DFT results

C4H10F4GeS2 in P2_1/c, no. 14, at 4.5 GPa
functional: HSE06+D3(BJ)
remark: without LO-TO splitting
highest optical phonon frequency at Γ: 3251 1/cm

Sc2CrAuC in P4/mmm, no. 123, at 4 GPa
functional: r²SCAN
remark: without LO-TO splitting
highest optical phonon frequency at Γ: 728 1/cm

In3Ga5P2As6 in R3m, +1.6% biaxial strain in the (0001) plane, other dimensions held
functional: GGA-PBEsol
remark: without LO-TO splitting
highest optical phonon frequency at Γ: 340 1/cm

Pb2CdS2Se in P1
functional: MACE-MPA-0 (machine-learned potential)
remark: without LO-TO splitting
highest optical phonon frequency at Γ: 244 1/cm

Ge3Si7 in Imm2, no. 44, +1% uniaxial strain along [010]
functional: r²SCAN
remark: without LO-TO splitting
highest optical phonon frequency at Γ: 501 1/cm
lab value: Ge3Si7 (alloy, Fd-3m): highest zone-centre phonon = 499 cm⁻¹ (film, Raman)

CsKLi4AsP in Pmm2
functional: HSE
remark: without LO-TO splitting
highest optical phonon frequency at Γ: 463 1/cm

Cd3ZnO4 in Cmmm
functional: r²SCAN
remark: has imaginary modes; without LO-TO splitting
highest optical phonon frequency at Γ: 502 1/cm

GaAl5P6 in P31m
functional: GGA-PBEsol
remark: without LO-TO splitting
highest optical phonon frequency at Γ: 435 1/cm

CGe2Si5 in P3m1, no. 156
functional: GFN1-xTB (tight binding)
remark: without LO-TO splitting
highest optical phonon frequency at Γ: 504 1/cm

Sn4Pb in I4/m, no. 87
functional: GGA-PBEsol
remark: without LO-TO splitting
highest optical phonon frequency at Γ: 82 1/cm

Pd(SO4)2 in C2/m, no. 12
functional: r2SCAN+rVV10
remark: without LO-TO splitting
highest optical phonon frequency at Γ: 1321 1/cm

Mg2SbN3 in C2/c, no. 15
functional: SevenNet-l3i5 (machine-learned potential)
remark: without LO-TO splitting
highest optical phonon frequency at Γ: 648 1/cm